DFT results

* Hf2TiSi3 [P-3m1]: PET-MAD-S 1.6 (machine-learned potential) bulk elastic modulus 126 GPa
* As2CaCd2 [P-3m1]: GGA-PBEsol polycrystalline shear modulus in the Voigt-Reuss-Hill approximation 31.91 GPa, Young's modulus (Voigt–Reuss–Hill average) 80.48 GPa, C11 110.0 GPa, C12 39.74 GPa, C13 30.82 GPa
* L21 AlNbRu2, pressurized to 12 GPa: PET-OMAD-S (machine-learned potential) isotropic aggregate V_P 6.966 km s⁻¹, aggregate shear-wave velocity V_S 3.831 km s⁻¹, Debye temperature Θ_D from the average sound velocity 531.5 K
* 2H-Si0.5Ge0.5, +2.4% isotropic strain within the (0001) plane: GFN1-xTB (tight binding) mean atomic volume 24.0 Å^3/atom
* Al2AsP [P4/mmm], 1 + 1 superlattice: GGA-PBEsol near-Fermi-level density of states (DOS, window half-width ≈ 0.4 eV) 0.344 states/eV per atom
* NNaZn [I4/mmm]: r²SCAN energy above the convex hull of competing phases -17 meV/atom
* F2Li6MgMoO6 [Fm-3m]: r²SCAN ρ 3.70 g/cm^3, energy above the convex hull of competing phases 13 meV/atom, cohesive energy per atom 4.81 eV per atom
* B3Os2Th [Cmmm]: r²SCAN formation enthalpy -0.12 eV per atom
* ordered Sn0.25Si0.75 [P2/m], (100)-oriented surface, d_slab = 5.7 Å, hydrogen termination: r²SCAN E_surf with the bulk solid and H2 molecules as reference states 0.222 J/m²
* Sn2BrF3 [P-3m1]: HSE computed band-gap energy 3.30 eV
* Ra2SrBr6 [P-6]: r2SCAN+rVV10 frequency of the lowest-lying optical mode -31 cm-1, frequency of the highest phonon mode 166 cm-1
* AlB2-type scandium diboride, pressurized to 6 GPa: PET-MAD-S 1.6 (machine-learned potential) lowest optical-branch frequency at the BZ center (negative for an imaginary mode) 444.7 cm-1
* Hg3S4Tl2 [C2/c]: r2SCAN+rVV10 shear modulus 14 GPa, modulus of elasticity in tension 36 GPa
* wurtzite magnesium selenide [P63mc], pressurized to 3 GPa: GW (G₀W₀@PBE) computed E_g (direct) 4.333 eV; vs experiment: MgSe (zincblende, F-43m) at ambient pressure: band gap 4.0 eV
* niobium(IV) carbide (NbC) [P63/mmc], fixed NbN cell: r²SCAN bulk elastic modulus 371 GPa; vs experiment: NbC (Fm-3m): bulk modulus 281 GPa (powder, synchrotron X-ray diffraction in a diamond anvil cell to 38 GPa)
* Cs5Ag2F8 [Immm]: GGA-PBE magnetic moment per atom 0.07 μ_B/atom
* InBAs2 [R3m]: GGA-PBEsol ρ 5.602 g/cm^3, average nearest-neighbor distance ⟨d_NN⟩ 2.224 Å, cell length a 3.799 Å, c 19.60 Å, avg. NN distance at the In site (4 neighbors) 2.550 Å
* GaIn2N3 [P-3m1]: GGA-PBE mean atomic volume 11.9 Å^3/atom
* potassium hexafluorotantalate(V) (KTaF6) [P42/mcm]: r2SCAN+rVV10 ρ 4.28 g/cm^3, energy above the convex hull of competing phases -31 meV/atom, cohesive energy per atom 5.35 eV per atom
* BeH4MnO4 [P21]: GGA-PBE magnetic moment per atom 0.00 μ_B/atom
* PtS2Tl2 [Pbam]: r2SCAN+rVV10 mean atomic volume 23.6 Å^3/atom
* NaCaMn2O4 [C2/m]: r²SCAN (remark: the magnetic order is undecided) highest magnetic moment on any atom 4.17 Bohr magnetons, μ_0M_s 0.13 T, unsigned degree of spin polarisation at E_F 22 %, energy change from FM to the most stable non-FM ordering -19 meV per magnetic atom
* AgCsPt [P63/mmc]: r²SCAN mean atomic volume 31.6 Å^3/atom
* AlCo4Sc3 [I4/mmm]: GGA-PBE magnetic moment per atom 0.00 μ_B/atom